First-principles data

Task: estimate the r²SCAN+SOC result for C14H12O8SZn (P2/c).
Answer: valence-band spin splitting 0.00 meV, linear-in-k valence-band spin-splitting parameter 0.00 eV Å, spin splitting of the conduction band 0.00 meV and conduction band spin splitting parameter αc 0.00 eV Å

Q: What does HSE06 give for Mg4 S3 Se2 Zn1 (R3m)?
A: The theoretical direct band gap is 3.261 eV.

Q: What does the RPA on the spins' coupling (on r²SCAN+U's orbitals) give for BaVOF4 (Fdd2) (remark: too small to rank the orders)?
A: The RPA energy gain of ferromagnetic over antiparallel alignment is 0.0 meV per magnetic atom.

Q: What does r2SCAN give for Ag1 Ge1 O6 Te1 (C2/c) (evaluated at temperature T = 300 K)?
A: The frequency at which the normalised accumulated lattice thermal conductivity reaches 50% is 65 cm-1 and the frequency at which the normalised accumulated lattice thermal conductivity reaches 90% is 181 cm-1.

Task: estimate the r²SCAN+U result for K2 Mn1 O7 V2 (P-42_1m).
Answer: bulk modulus B 39 GPa

Q: What does r²SCAN+SOC give for Fe3 Ti4 V1 (P4/mmm)?
A: The μ_orb of V (spins ∥ c) is -0.019 μ_B and the m_orb(V) for M ∥ a is -0.019 μ_B.

Q: What does r²SCAN shifted to the HSE06 gap give for Ca3 H2 Sn1 (Cmcm)?
A: The n∞ is 3.38, the high-frequency dielectric constant is 11.4, the optical constant n at 589 nm is 3.49, the long-wavelength birefringence is 0.243, the birefringence at 589 nm is 0.599 and the direct-transition absorption onset at α = 1 × 10⁴ cm⁻¹ is 1.23 eV.

Task: estimate the PBEsol result for Hg2 Mg1 Te4 Zn1 (P-4m2).
Answer: directionally averaged hole effective mass (harmonic mean) 0.087 m₀

Task: estimate the r²SCAN+SOC result for p-type carriers in As3 Cs1 O8 (C2/c).
Answer: Seebeck coefficient at 600 K and a carrier concentration of 1e+18 cm⁻³ 709 uV/K, Seebeck coefficient at 600 K and a carrier concentration of 1e+19 cm⁻³ 511 uV/K, Seebeck coefficient at 600 K and a carrier concentration of 1e+20 cm⁻³ 313 uV/K and Seebeck coefficient at 600 K and a carrier concentration of 1e+21 cm⁻³ 118 uV/K

Task: estimate the MACE-MPA-0 (machine-learned potential) result for As4 Ca1 Mg5 (P-3m1) ((10-10)-plane biaxial strain: -1.5%).
Answer: lowest Γ-point phonon frequency excluding acoustic modes (imaginary reported as negative) 59.05 cm-1

Q: What does AM05 give for In1 Sn1 (P4/mmm)?
A: The N(E) within ~0.2 eV of EF is 0.497 states/eV per atom and the average electron speed at the Fermi level is 11.83 10⁵ m/s.

Q: What does r²SCAN with HSE06 band edges give for H vacancy in RbH2PO2 (Pnma) (site 4c at -0.02 0.25 0.55) (remark: From another starting structure this defect rearranged the whole cell, so a lower form exists, its energies are upper limits, and its levels may be wrong)?
A: The transition level ε(+/0) measured from the VBM is 2.25 eV, the transition level ε(+/0) measured down from the CBM is 4.53 eV, the transition level ε(0/-) measured from the VBM is 4.34 eV and the transition level ε(0/-) measured down from the CBM is 2.44 eV.

Task: estimate the PBEsol result for LiTlO2 (P3m1).
Answer: lowest Γ-point phonon frequency excluding acoustic modes (imaginary reported as negative) 160.8 cm-1

Q: What does HSE06 give for O2 Pt1 Rb5 Se1 (P4/mmm)?
A: The largest unsigned sphere-projected magnetic moment among platinum sites is 0.43 μ_B and the largest unsigned sphere-projected magnetic moment among oxygen sites is 0.20 μ_B.

Task: estimate the r2SCAN result for P2 Sc2 Zr1 (P4/mbm).
Answer: bulk modulus B 108 GPa

Q: What does HSE06 give for a pair made of substitutional Ti on the Hf site and substitutional Sc on the Hf site in monoclinic hafnia (remark: the host may rearrange around Sc_Hf–Ti_Hf(+1))?
A: The transition level ε(2+/+) measured from the VBM is 0.19 eV, the transition level ε(2+/+) measured down from the CBM is 5.50 eV, the transition level ε(+/0) measured from the VBM is 0.33 eV and the transition level ε(+/0) measured down from the CBM is 5.35 eV.

Q: What does r²SCAN+rVV10 give for Cl1 F1 In2 (P2_1/m)?
A: The average Bader charge of In is 0.78 e, the average Bader charge of Cl is -0.72 e and the average Bader charge of F is -0.84 e.

Q: What does DD-RSH-CAM give for substitutional vanadium on the Cu site in Al2 Cu2 S1 Se3 (C2)?
A: The transition level ε(+/0) measured from the VBM is 2.53 eV, the transition level ε(+/0) measured down from the CBM is 0.68 eV, the transition level ε(0/-) measured from the VBM is 2.97 eV and the transition level ε(0/-) measured down from the CBM is 0.24 eV.

Q: What does r2SCAN give for beryllium diphosphide (C2/c)?
A: The hole polaron coupling constant α is 0.030 and the dimensionless Fröhlich coupling strength for conduction electrons is 0.032.

Q: What does r2SCAN give for kyanite-type Al2GeO5 (P-1)?
A: The average on-site harmonic force constant for aluminum is 330 N/m, the average on-site harmonic force constant for germanium is 602 N/m and the average on-site harmonic force constant for oxygen is 308 N/m.

Task: estimate the r2SCAN result for SrB2O4 (Pbcn).
Answer: average volume per atom 12.3 Å³/atom
Experimentally, SrB2O4 (Pbcn) has a volume of 12.26 Å³/atom (293 K, diffraction).

Q: What does r2SCAN give for Ag1 Mg1 Pd1 Sr1 (R3m)?
A: The real permittivity ε′ at 633 nm is -8.1 and the dielectric loss factor ε″ at 633 nm wavelength is 5.4.

Q: What does LDA (VWN) give for Mo3 S6 Te2 Zr1 (P3m1)?
A: The N(E) within ~0.4 eV of EF is 0.211 states/eV per atom.

Q: What does r2SCAN give for F6 Ga1 Ru1 (R-3)?
A: The mass-specific isochoric heat capacity at 298 K is 0.571 J/(g K).

Q: What does r²SCAN+U give for K2CoV2O7 (P-421m)?
A: The total magnetic moment per atom is 0.25 μB per atom.

Q: What does r2SCAN give for the Ba1 O5 Rh1 Sr2(011) surface (Immm) (remark: may be polar)?
A: The E_surf is 1.23 J/m^2.

Q: What does r²SCAN+rVV10 give for Fr1 Pd2 Sb1 (Pmmn)?
A: The shortest Pd–Sb bond length is 2.65 Å and the shortest Fr–Pd bond length is 3.62 Å.

Task: estimate the r²SCAN with HSE06 band edges result for an As interstitial in 2H-aluminum nitride.
Answer: transition level ε(3+/2+) measured from the VBM 2.00 eV, transition level ε(3+/2+) measured down from the CBM 3.60 eV, transition level ε(0/-) measured from the VBM 3.53 eV and transition level ε(0/-) measured down from the CBM 2.07 eV

Task: estimate the r2SCAN result for LiMg2OsH7 (P63/mmc).
Answer: ab-plane hole mass 4.3 m₀ and effective hole mass along the crystallographic c axis 3.7 m₀

Q: What does r²SCAN+rVV10 give for tetragonal Pd4Se(100) covered by tetragonal tin(100)?
A: The work of separation W_sep is 2.99 J/m^2 and the minimum distance across the interface d_min is 2.56 Å.

Q: What does r2SCAN give for CdGa4As4S (R3m)?
A: The electron Fröhlich coupling constant is 0.096, the electron-polaron binding energy Eb is 3.3 meV, the e⁻ polaron eff. mass is 0.061 m₀, the hole polaron coupling constant (Froehlich alpha) is 0.268, the hole polaron binding energy is 9.2 meV and the m* (hole polaron) is 0.58 m₀.

Q: What does r2SCAN give for Mn4 Ta1 Zr1 (R3m)?
A: The perceptual lightness L* is 79, the CIELAB a* (+ red, − green) is 1, the CIE b* is 2 and the C* is 2.